Reported measurements

composition, source, cell volume
"Ti2PbC (P63/mmc, 8 atoms per cell, powder)", experimental, "122.3 Å³, or 15.28 Å³ per atom"
"RhP3 (Im-3, Z = 8)", experimental, "511.1 Å³, or 15.97 Å³ per atom"
"Nb3Ge (A15, Pm-3n, Z = 2, CVD, unirradiated, about 76 at% Nb, X-ray diffraction)", experimental, "136 Å³, or 17.00 Å³ per atom"
"CsCd13 (D2_3, Fm-3c, 112 atoms per cell)", experimental, "2680 Å³, or 23.93 Å³ per atom"